At the rSCAN level, CuAgF6 (space group R-3) (remark: doubtful: the run may have ended in a false, metastable or unconverged electronic or spin state) shows a highest spin magnetic moment among all atomic sites of 0.007 μB.

According to DFT-HSE06, UAg2F6 (space group P-62m) has a highest spin magnetic moment among all atomic sites of 1.690 μB.

At the WC level, KGdSe2 (space group R-3m) shows a highest spin magnetic moment among all atomic sites of 6.929 μB.

At the DFT-PBEsol level, Fe2CsP2 (space group I4/mmm) (using the CsFe2As2 cell parameters) (remark: doubtful) shows a highest spin magnetic moment among all atomic sites of 0.189 μB.

According to DFT-r2SCAN, MnY2AsO8 (space group I-4m2) has a highest spin magnetic moment among all atomic sites of 1.534 μB.

According to DFT-r2SCAN, NaLaVO4 (space group P4/nmm) (-2.25% uniaxial strain along [001]) (remark: not the ground state) has a highest spin magnetic moment among all atomic sites of 0.766 μB, a total energy per atom referenced to zero strain of 1.825 meV atom⁻¹ and a uniaxial normal stress (compression negative) of -2.054 GPa.

According to HSE03, a thin film exposing the (10-10) face of PdGdSb (slab thickness of about 8 Å) has a highest spin magnetic moment among all atomic sites of 7.111 μB.

At the TASK level, MgV2O5 (space group Cmcm) (at 12 GPa) shows a highest spin magnetic moment among all atomic sites of 1.119 μB.

According to DFT-PBEsol, sodium nickel oxide (NaNiO2) (space group P2/c) (using the NaMnO2 cell parameters) has a highest spin magnetic moment among all atomic sites of 0.260 μB. As measured, unstrained NaNiO2 (monoclinic Jahn-Teller distorted layered structure, C2/m) has an ordered moment of 1 μB (powder, for Ni, neutron diffraction).

According to PBEsol+U, FePdCl4 (space group I-4) (parallel spin alignment) has a highest spin magnetic moment among all atomic sites of 3.556 μB.

At the BLYP level, wolframite-type ferric vanadate shows a highest spin magnetic moment among all atomic sites of 3.862 μB. Experiment gives FeVO4 (P-1) an ordered moment of 4.51 μB (for Fe, the largest of three sites, along the ellipse's major axis, at 2 K, by neutron diffraction).

At the HISS level, Cu3CrSe4 (space group P-43m) shows a highest spin magnetic moment among all atomic sites of 2.736 μB.

At the DFT-PBEsol level, the (10-10) surface of Fe7Co2 (space group P-3m1) (10.3 Å film) shows a highest spin magnetic moment among all atomic sites of 2.816 μB.

According to rMS-RPBEl, manganese disulfide (MnS2) (space group R-3m) has a highest spin magnetic moment among all atomic sites of 3.029 μB. In the lab, MnS2 (pyrite, Pa-3) shows an ordered moment of 5 μB (for Mn).

According to PBEsol+SOC, CrRbS2 (space group R3m) has a highest spin magnetic moment among all atomic sites of 2.951 μB and a largest magnitude of the atomic orbital moment μ_L of 0.023 μB.

At the HSEsol level, FeLiC2O6 (space group R-3) (remark: not the ground state) shows a highest spin magnetic moment among all atomic sites of 4.221 μB.

According to DFT-r2SCAN, Fe2Sr2NaN3 (space group Cc) has a highest spin magnetic moment among all atomic sites of 2.727 μB.

According to DFT-PBEsol, Mo2ZnMnO8 (space group P-1) (superlattice with 2/2 periodicity) has a highest spin magnetic moment among all atomic sites of 3.703 μB.

At the DD-r²SCANH level, MoKCs2Cl6 (space group Fm-3m) shows a highest spin magnetic moment among all atomic sites of 2.578 μB.

According to DFT-HSE06, NbTaFeO6 (space group Cm) (uud state) has a highest spin magnetic moment among all atomic sites of 3.687 μB and a ΔE vs. the FM-start solution of 1.195 meV per Fe atom.

According to DFT-PBEsol, the U2O2Te (1 0 1) surface (space group I4/mmm) (11.1-Å-thick slab) has a highest spin magnetic moment among all atomic sites of 2.053 μB.

According to DFT-HSE06, MnAg3Se4 (space group I-42m) (spins alternating (101) planes) has a highest spin magnetic moment among all atomic sites of 3.477 μB.

According to SCAN, Ga2MoSbO8 (space group Cmmm) (remark: not the ground state) has a highest spin magnetic moment among all atomic sites of 0.873 μB.

According to DFT-HSE06, a neutral vacancy on the O sublattice (V_O) (site 3 of 3) in double perovskite MoLa2LiO6 (40-atom supercell) (remark: doubtful: two programs disagree under PBEsol) has a highest spin magnetic moment among all atomic sites of 1.256 μB.